Calculated properties

Within MACE-MPA-0 (machine-learned potential), WMnFeGa in P-42m is found to have an atomic volume of 13.1 Å³/atom.
Within r²SCAN, triclinic K2Np3O8(SeO3)2 in P-1 is found to have an atomic volume of 17.0 Å³/atom.
In the lab, Al2SiO5 (Pnnm) shows a volume of 10.70 Å³/atom (298 K, diffraction). Within r2SCAN+rVV10, orthorhombic Al2SiO5 in Pnnm is found to have an atomic volume of 10.6 Å³/atom.
Within GAM, monoclinic Sr3Mg2As4 in C2/m is found to have an atomic volume of 27.9 Å³/atom.